Vanadium has an electron affinity of 0.53 eV.

For chromium, the electron affinity is 0.68 eV.

The electron affinity of manganese is not positive, as its atom forms no stable anion.

Iron has an electron affinity of 0.15 eV.